Crystal	Symmetry	Case	Functional	Volume [Å³/atom]	lab value
K₄La₃PuS₈	R3̄m	-	r2SCAN+rVV10	28.2	-
α-SnO	P4/nmm	under uniaxial strain of -3% in the [110] direction	rVV10	18.4	unstrained SnO (P4/nmm): volume 17.46 Å³/atom (diffraction)
HfRhAl	Pnma	-	r²SCAN	16.8	-
TiPt3	I4/mmm	-	r²SCAN	15.1	TiPt3 (P-3m1): volume 14.61 Å³/atom (diffraction)
YCo₃	Pmmn	-	r²SCAN	16.4	YCo3 (R-3m): volume 14.79 Å³/atom (diffraction)
VFeIrAl	F4̄3m	-	r²SCAN	13.0	-
PbSnTe₂	P4/mmm	-	HSE06	33.4	-
HfTi₄N₅	Immm	under uniaxial strain of +0.5% in the [010] direction	PET-OMat-S (machine-learned potential)	10.1	-
Cs₂TlNbSe₄	P2₁2₁2₁	-	HSEsol	36.3	-
Ti₃CrCo₂	P3̄m1	-	r²SCAN	13.4	-
Zr2Pb2S7Se	Cm	at 4 GPa	GGA-PBEsol	22.2	-
PdAu₂Zn₂	R3̄m	under 4.5 GPa	MS0	14.6	-
TiAl₂₈	I4̄3m	-	r²SCAN	16.2	-
MnCo₇As₂₄	R3̄	-	r²SCAN	17.5	-
LaZr₂F₁₁	Ibam	-	r²SCAN	15.8	-
FeSb₂O₄	P4₂/m	-	r2SCAN+U	16.8	FeSb2O4 (P42/mbc): volume 15.60 Å³/atom (diffraction)